Si$_2$S$_3$ (P$\bar{3}$1m, No. 162)
functional: r2SCAN
frequency of the highest optical mode at q = 0 neglecting LO–TO splitting: 589 cm^-1
frequency of the most intense Raman mode in the 120–400 cm⁻¹ range: 259 cm^-1
Raman scattering efficiency of the strongest peak in the 120–400 cm⁻¹ range: 657.2 10⁻⁹ per cm and steradian
differential Raman cross-section per unit volume summed over all non-LO lines between 120 and 400 cm⁻¹: 1363.4 10⁻⁹ per cm and steradian
integrated intensity of the strongest Raman peak between 120 and 400 cm⁻¹ relative to the whole spectrum: 40 %

ScCo$_2$Si$_2$ (I4/mmm, No. 139)
functional: r2SCAN
frequency of the highest optical mode at q = 0 neglecting LO–TO splitting: 491 cm^-1
min. optical phonon freq.: 194 cm^-1
ν(Sc) for oscillation in unison with its own images: 181 cm^-1

K$_2$UO$_4$ (I4/mmm, No. 139)
functional: r2SCAN+rVV10
frequency of the highest optical mode at q = 0 neglecting LO–TO splitting: 691 cm^-1
frequency ω of the phonon with the highest infrared intensity: 473 cm^-1
fraction of the total IR intensity in the strongest line: 64 %
integrated molar absorption coefficient of the strongest IR line: 4272 km/mol per formula unit
volume-normalised total infrared band strength: 54.43 km/mol per Å³

BaAuSn$_3$ (I4mm, No. 107)
functional: r2SCAN
frequency of the highest optical mode at q = 0 neglecting LO–TO splitting: 163 cm^-1
min. optical phonon freq.: 50 cm^-1
ν(Ba) for oscillation in unison with its own images: 66 cm^-1

ZrO2 (P42/nmc)
functional: vdW-DF3-opt2
frequency of the highest optical mode at q = 0 neglecting LO–TO splitting: 637 cm^-1
measured: highest zone-centre phonon 648 cm⁻¹ (tetragonal, powder, Raman spectroscopy)

TlReO$_4$ (Pnma, No. 62)
functional: r2SCAN+rVV10
frequency of the highest optical mode at q = 0 neglecting LO–TO splitting: 996 cm^-1
frequency of the most intense Raman mode in the 700–1400 cm⁻¹ range: 994 cm^-1
Raman scattering efficiency of the strongest peak in the 700–1400 cm⁻¹ range: 536.5 10⁻⁹ per cm and steradian
differential Raman cross-section per unit volume summed over all non-LO lines between 700 and 1400 cm⁻¹: 693.9 10⁻⁹ per cm and steradian
integrated intensity of the strongest Raman peak between 700 and 1400 cm⁻¹ relative to the whole spectrum: 39 %

orthorhombic SnF$_2$
functional: r2SCAN+rVV10
frequency of the highest optical mode at q = 0 neglecting LO–TO splitting: 450 cm^-1
frequency of the most intense Raman mode in the 120–400 cm⁻¹ range: 363 cm^-1
Raman scattering efficiency of the strongest peak in the 120–400 cm⁻¹ range: 108.3 10⁻⁹ per cm and steradian
differential Raman cross-section per unit volume summed over all non-LO lines between 120 and 400 cm⁻¹: 161.6 10⁻⁹ per cm and steradian
integrated intensity of the dominant Raman line in the 120 to 400 cm⁻¹ window normalised to the sum over all lines above 50 cm⁻¹ (LO lines excluded): 26 %

Cs2SrI2Cl2 (I4/mmm)
functional: r2SCAN+rVV10
frequency of the highest optical mode at q = 0 neglecting LO–TO splitting: 256 cm^-1
frequency ω of the phonon with the highest infrared intensity: 256 cm^-1
fraction of the total IR intensity in the strongest line: 48 %
integrated molar absorption coefficient of the strongest IR line: 297 km/mol per formula unit
volume-normalised total infrared band strength: 2.06 km/mol per Å³